r2SCAN+D4 predicts that A7 Sb has a bulk modulus of 38 GPa. In the lab, Sb (R-3m) shows a bulk modulus of 39.7 GPa (298 K, high-pressure X-ray diffraction).
r2SCAN meta-GGA gives Ca2HgSn (Fm-3m) a bulk modulus of 40 GPa.
revPBE+D3 predicts that barite-type CrBaO<sub>4</sub> has a bulk modulus of 45 GPa. In experiments on CrBaO4 (Pnma), the bulk modulus is 53 GPa (high-pressure X-ray diffraction in methanol-ethanol).
r2SCAN+rVV10 gives PtSnS3 (Pnma) a bulk modulus of 40 GPa.
r2SCAN meta-GGA gives Al<sub>2</sub>BiTe<sub>4</sub> (P4/nnc) a bulk modulus of 18 GPa.
r2SCAN+D3(BJ) predicts that SiBr<sub>3</sub> (R-3) has a bulk modulus of 8 GPa.
r2SCAN meta-GGA gives Ni<sub>7</sub>Nb<sub>6</sub> (R-3m) a bulk modulus of 211 GPa.
r2SCAN meta-GGA gives AlLa<sub>3</sub>Si<sub>2</sub> (Pnma) a bulk modulus of 51 GPa.
MACE-MPA-0 (machine-learned potential) gives SnMgNa<sub>2</sub>Se<sub>4</sub> (I-4) (remark: doubtful: it relaxed to a cell whose proportions differ from the given one's by over 8%) a bulk modulus of 25 GPa.
r2SCAN meta-GGA gives Rb2MgH4 (Pnma) a bulk modulus of 14 GPa.
r2SCAN meta-GGA gives Bi<sub>6</sub>Sr<sub>4</sub>O<sub>19</sub> (I23) a bulk modulus of 54 GPa.
DFT (PBEsol) predicts that YAg<sub>2</sub>CsCl<sub>6</sub> (R-3) has a bulk modulus of 14 GPa.
r2SCAN meta-GGA predicts that Ca2Au3Sb (Pmm2) has a bulk modulus of 63 GPa.
r2SCAN meta-GGA gives Ti2O(PO4)2 (P-1) a bulk modulus of 28 GPa.
r2SCAN meta-GGA gives Sr2Ca2Pt3 (R-3m) a bulk modulus of 49 GPa.
r2SCAN+rVV10 predicts that BiAgLa<sub>2</sub> (P4/mmm) has a bulk modulus of 57 GPa.